Computed values

Compound  Symmetry  System  Theory  Remark  Result  experiment
NbPd9Zn2  P4/mmm  -  r2SCAN meta-GGA  metallic, and in good metals electrons carry most of the heat  bulk-to-shear modulus ratio 3.01; longitudinal sound velocity vL 4.83 km s⁻¹; speed of sound (transverse waves) 2.32 km s⁻¹; mean acoustic wave velocity 2.61 km s⁻¹; Debye temperature 316 K; minimum lattice thermal conductivity 0.87 W/mK  -
Rb4Y3PaS8  R-3m, rhombohedral  -  r2SCAN+rVV10  -  calculated band gap including spin-orbit coupling 0.00 eV  -
amorphous As0.11Sb0.42Se0.47  -  -  r2SCAN+rVV10  a learned potential made the glass; its conductivities tend to be high  Cahill-Pohl lower limit to the thermal conductivity at 300 K 0.27 W/mK; Cahill minimum lattice thermal conductivity κ_min at high temperature 0.28 W/mK; longitudinal acoustic velocity 2.32 km s⁻¹; transverse sound velocity 1.24 km s⁻¹  -
Fm-3m CeO2(110) on I-42d CuBSe2(101)  -  -  r2SCAN+rVV10  -  W_sep 0.94 J m-2; smallest cross-interface atomic separation 1.84 Å; dipole potential step across the interface -1.70 eV  -
TlMnPuS3  P21/m, monoclinic  -  r2SCAN+rVV10  -  formation enthalpy -1.34 eV per atom  -
ZrSiCSn  P3m1, trigonal  -  r2SCAN meta-GGA  -  average DOS within approximately ±0.2 eV of the Fermi level 0.479 states/eV per atom; average Fermi velocity 3.034 10⁵ m/s  -
As2Se2S  R-3m, rhombohedral  p-type carriers  HSE06+SOC  -  thermopower S with 1e+18 carriers/cm³ at 900 K 443 μV/K; thermopower S with 1e+19 carriers/cm³ at 900 K 508 μV/K; thermopower S with 1e+20 carriers/cm³ at 900 K 317 μV/K; thermopower S with 1e+21 carriers/cm³ at 900 K 138 μV/K  -
MgIn4N5  I-4, tetragonal  (211) surface  r2SCAN+rVV10  -  γ_surf 1.32 J m-2  -
LaSc2O4  Fd-3m  -  r2SCAN meta-GGA  -  nearest-neighbour bond length d(Sc–O) 2.17 Å; nearest-neighbour bond length d(La–O) 2.29 Å  -
B2 YbTl  -  -  r2SCAN meta-GGA  -  atomic volume 27.4 Å3/atom  volume = 28.00 Å³/atom (diffraction)
Zr4C2Se  R-3m, rhombohedral  -  r2SCAN meta-GGA  -  CIELAB lightness L* 69; a* (CIELAB colour) 4; CIELAB b* 7; C* value in CIELAB color space 9  -
UPb  I41/amd, tetragonal  (112) surface, terminated by UPb over UPb  r2SCAN meta-GGA  -  outward relaxation of surface Pb atoms relative to the slab center -0.06 Å  -
Ag5AsSe4Cl2  Amm2, orthorhombic  -  r2SCAN+rVV10  -  electron density-of-states effective mass 0.23 m_0; 300 K effective density of conduction-band states NC 2.8e+18 cm^-3; energy difference between the first and second conduction bands 1.40 eV; mh* 1.1 m_0; m*_DOS,h 2.3 m_0; NV (300 K) 8.7e+19 cm^-3  -
Cd2SnGeAs4  I-4  -  r2SCAN+rVV10  -  formation enthalpy -0.15 eV per atom  -
Lu2AlGaW2O12  P-3, trigonal  -  DFT (PBEsol)  -  bulk elastic modulus 95 GPa  -
LaRuSn  C2/m, monoclinic  -  r2SCAN meta-GGA  -  reflectance (λ = 450 nm) 43 %; reflectance (λ = 550 nm) 49 %; reflectance (λ = 633 nm) 51 %; reflectance (λ = 650 nm) 51 %  -